RbYTe2O8 (C2/c) by HSE06 hybrid DFT → calculated band gap 3.89 eV
Ni7Cu2(11-20) slab (P-31m), 6.4 Å thick layer by r2SCAN meta-GGA → calculated band gap 0.00 eV
ZnMn2O8 (P-3) by r2SCAN+rVV10 → bulk modulus 25 GPa
Rb12Au6O (R-3) by r2SCAN meta-GGA → electrons per atom (filled shells, Rb 4p) 6.0, band centre from the Fermi level (filled shells, Rb 4p) -13.10 eV, electrons per atom (filled shells, Au 5d) 9.9, band centre from the Fermi level (filled shells, Au 5d) -4.17 eV, electrons per atom (filled shells, O 2p) 5.3, band centre from the Fermi level (filled shells, O 2p) -1.83 eV
RbUOS2 (P21/m) by HSE06 hybrid DFT → sizes of the largest moments within atomic spheres (U) 0.80 μB
K3TiBr6 (P21/c) by r2SCAN+U+rVV10 → energy above hull 0.0 meV/atom, density 3.31 g/cm³
ThSe (Fm-3m) by r2SCAN+rVV10 → shear modulus 31.0 GPa, Young's modulus 85.1 GPa, Poisson ratio 0.37, density 9.95 g/cm³, hydrostatic bulk modulus 111 GPa, universal anisotropy index 26; vs observed: density 10.18 g/cm³ (NaCl type, X-ray density, X-ray diffraction), bulk modulus 125 GPa
Nd3TaO7 (C2221) by r2SCAN meta-GGA (remark: without LO-TO splitting) → highest zone-center phonon 841 cm⁻¹
HgRhTeO6 (C2/c) by r2SCAN meta-GGA → volume 12.8 Å³ per atom
ScMn2Si2 (I4/mmm), in the ErMn2Si2 lattice by MACE-MPA-0 (machine-learned potential) → lowest optical phonon at the zone centre (negative if imaginary) 154.4 cm⁻¹
MgRh4B4 (P42/nmc) by r2SCAN meta-GGA → mean Bader basin volume (Mg) 5.8 Å³, mean Bader basin volume (Rh) 15.8 Å³, mean Bader basin volume (B) 7.9 Å³
Cd2TeSe (R3m) by r2SCAN+rVV10 and r2SCAN → strongest infrared line 149 cm-1, strongest infrared line's intensity 281 km/mol, total infrared intensity 574 km/mol, highest polar longitudinal frequency 196 cm-1; vs observed: CdSe0.5Te0.5 (alloy, wurtzite, P63mc): zone-centre LO phonon 157 cm⁻¹ (single crystal, 300 K, CdTe-like mode, average of A1 and E1, far-infrared reflectivity)
Ca3TeS2 (P-3m1) by r2SCAN+rVV10 → isochoric specific heat at 298 K 0.450 J/(g K)
NbV2O7 (Pa-3) by r2SCAN+U → quadrupole coupling size (V) 1.87 MHz, highest NQR line (V) 0.401 MHz
Pd6AuSn (C2/m) by r2SCAN meta-GGA → mean Bader basin volume (Pd) 15.5 Å³, mean Bader basin volume (Au) 17.5 Å³, mean Bader basin volume (Sn) 15.2 Å³
CaGe2O5 (Pbam), lithium on the calcium site (LiCa) by DD-RSH-CAM (remark: further charges may be stable) → transition level above valence band (0/-1) 2.46 eV, transition level below conduction band (0/-1) 3.97 eV
InBN2 (P-4m2) by PET-OMat-S (machine-learned potential) → volume 10.2 Å³ per atom
aluminum antimonide–Hg0.0625Mg0.9375Se0.8125Te0.1875 heterointerface, strained to InAs (110) by HSE06 + SOC (remark: this method failed a lab check: barrier for electrons) → electron barrier from the first layer into the second -0.468 eV
K3Na3SrI8 (R-3m) by r2SCAN+rVV10 → energy above hull 14 meV/atom, cohesive energy 2.96 eV/atom, density 3.57 g/cm³, formation energy with spin-orbit coupling -1.629 eV/atom
GdCuO3 (Pnma) by r2SCAN meta-GGA → rms displacement at 298 K (O, a) 0.090 Å, rms displacement at 298 K (O, b) 0.072 Å, rms displacement at 298 K (O, c) 0.075 Å
Ti2PdAu (P4/mmm) by r2SCAN meta-GGA → permittivity at 633 nm (ε1) -3.5, permittivity at 633 nm (ε2) 15
hexagonal molybdenum disulfide (0001) deposited on copper gallium diselenide (101) by r2SCAN+rVV10 → work of separation 0.253 J/m², shortest distance across 2.28 Å, interface dipole -0.294 eV
Rb2ZnTe2 (Ibam) by r2SCAN+rVV10 → mean Bader basin volume (Rb) 31.1 Å³, mean Bader basin volume (Zn) 16.0 Å³, mean Bader basin volume (Te) 55.3 Å³
PtS (platinous sulfide) (P42/m), +0.75% equibiaxial strain in (001) by GFN1-xTB (tight binding) → volume 17.9 Å³ per atom; vs observed: unstrained PtS (P42/mmc): volume 18.36 Å³/atom (diffraction)